Calculated properties

Task: estimate the GGA-PBEsol result for cubic Li2S (under +3% shear between [110] and [001]).
Answer: v_L (polycrystal) 7.170 km/s, aggregate shear-wave velocity V_S 4.458 km/s and Debye temperature from elastic wave velocities 592.3 K

Q: What does GGA-PBEsol give for K4H3F (Pm-3m)?
A: The v_L (polycrystal) is 4.498 km/s, the aggregate shear-wave velocity V_S is 2.690 km/s and the Debye temperature from elastic wave velocities is 323.9 K.

Task: estimate the GGA-PBEsol result for ZnTe (F-43m) (+1% uniaxial strain along [111]).
Answer: v_L (polycrystal) 3.810 km/s, aggregate shear-wave velocity V_S 2.054 km/s and Debye temperature from elastic wave velocities 224.7 K
As measured, unstrained ZnTe (F-43m) has a longitudinal speed of sound of 3.8 km/s (298 K). As measured, unstrained ZnTe (cubic, F-43m) has a Debye temperature of 225 K (single crystal).

Task: estimate the GGA-PBEsol result for Ca3Ga3SnGe2H3 (R3).
Answer: v_L (polycrystal) 4.766 km/s, aggregate shear-wave velocity V_S 2.908 km/s and Debye temperature from elastic wave velocities 365.8 K

Q: What does GFN1-xTB (tight binding) give for Al4AsP3 (P-43m)?
A: The v_L (polycrystal) is 6.628 km/s, the aggregate shear-wave velocity V_S is 3.659 km/s and the Debye temperature from elastic wave velocities is 437.0 K.

Q: What does GGA-PBEsol give for CuIr3 (Pm-3m)?
A: The v_L (polycrystal) is 5.032 km/s, the aggregate shear-wave velocity V_S is 2.591 km/s and the Debye temperature from elastic wave velocities is 362.2 K.

Task: estimate the PET-OMAD-S (machine-learned potential) result for Heusler LuCu2In (Fm-3m).
Answer: v_L (polycrystal) 3.752 km/s, aggregate shear-wave velocity V_S 1.896 km/s and Debye temperature from elastic wave velocities 246.4 K

Q: What does GGA-PBEsol give for Y4Se3S (Pm-3m)?
A: The v_L (polycrystal) is 4.940 km/s, the aggregate shear-wave velocity V_S is 2.542 km/s and the Debye temperature from elastic wave velocities is 300.9 K.

Task: estimate the PET-OMAD-S (machine-learned potential) result for cubic SrF2 (Fm-3m).
Answer: v_L (polycrystal) 5.267 km/s, aggregate shear-wave velocity V_S 2.848 km/s and Debye temperature from elastic wave velocities 376.3 K
Experiment gives SrF2 (Fm-3m) a longitudinal speed of sound of 5.249 km/s (fluorite, 298 K, Hill average of single-crystal constants, ultrasonic pulse), a transverse speed of sound of 2.852 km/s (260 K, Hill average of single-crystal elastic constants) and a Debye temperature of 372.8 K (fluorite, 300 K, from elastic constants, Hill average of single-crystal constants, ultrasonic pulse).

Q: What does GGA-PBEsol give for B1 RbCl?
A: The v_L (polycrystal) is 3.109 km/s, the aggregate shear-wave velocity V_S is 1.710 km/s and the Debye temperature from elastic wave velocities is 173.5 K.
In the lab, it shows a longitudinal speed of sound of 3.093 km/s (NaCl structure, polycrystal, derived from elastic constants and density, VRH average), a transverse speed of sound of 1.653 km/s (rock salt, 300 K, Hill average of single-crystal elastic constants, ultrasonic pulse) and a Debye temperature of 168.8 K (NaCl structure, 0 K, from elastic constants, low-temperature limit).

Task: estimate the GGA-PBEsol result for zinc-blende ZnSe (F-43m).
Answer: v_L (polycrystal) 4.389 km/s, aggregate shear-wave velocity V_S 2.309 km/s and Debye temperature from elastic wave velocities 272.6 K
Experimentally, ZnSe (F-43m) has a longitudinal speed of sound of 4.37 km/s, a transverse speed of sound of 2.46 km/s and a Debye temperature of 271 K.

Task: estimate the PET-OMAD-S (machine-learned potential) result for Heusler ZrNi2Ga.
Answer: v_L (polycrystal) 4.728 km/s, aggregate shear-wave velocity V_S 1.743 km/s and Debye temperature from elastic wave velocities 246.0 K
Experiment gives it a Debye temperature of 300 K (cubic L2_1 Heusler, calorimetric, low-temperature specific heat in field above Hc2).

Q: What does GGA-PBEsol give for NaI (Fm-3m)?
A: The v_L (polycrystal) is 2.779 km/s, the aggregate shear-wave velocity V_S is 1.554 km/s and the Debye temperature from elastic wave velocities is 160.7 K.
Experimentally, it has a longitudinal speed of sound of 2.72 km/s (298 K), a transverse speed of sound of 1.518 km/s (NaCl structure, polycrystal, derived from elastic constants and density, VRH average) and a Debye temperature of 164 K (cubic, single crystal).

Q: What does PET-OMat-S (machine-learned potential) give for Ca3GeN (Pm-3m)?
A: The v_L (polycrystal) is 5.795 km/s, the aggregate shear-wave velocity V_S is 3.479 km/s and the Debye temperature from elastic wave velocities is 406.2 K.

Task: estimate the PET-OMAD-S (machine-learned potential) result for L12 ScGa3.
Answer: v_L (polycrystal) 4.512 km/s, aggregate shear-wave velocity V_S 2.473 km/s and Debye temperature from elastic wave velocities 322.1 K

Task: estimate the PET-OMAD-S (machine-learned potential) result for PdAsSe (P213).
Answer: v_L (polycrystal) 4.433 km/s, aggregate shear-wave velocity V_S 2.165 km/s and Debye temperature from elastic wave velocities 272.5 K